Laboratory data

formula & method & unit cell volume [Å³] \\
\hline
HgS (cinnabar, P3121, Z = 3) & experiment & 141.4 \\
Ta2Mn3O8 (I41/a, 104 atoms per cell, 100 K, diffraction) & experiment & 1229 \\
KLiSe (P4/nmm, Z = 2, Guinier X-ray powder diffraction) & experiment & 147.7 \\
Tl6SeI4 (P4/mnc, Z = 2, diffraction) & experiment & 815 \\
La2C3 (Pu2C3 type, I-43d, Z = 8) & experiment & 685.7 \\
Mn2O3 (D5_3 type, Ia-3, Z = 16) & experiment & 838.6 \\
HoMn2 (C15, Fd-3m, Z = 8, 298 K) & experiment & 427.1 \\
La3Ga5SnO14 (P321, 23 atoms per cell, diffraction) & experiment & 303.4 \\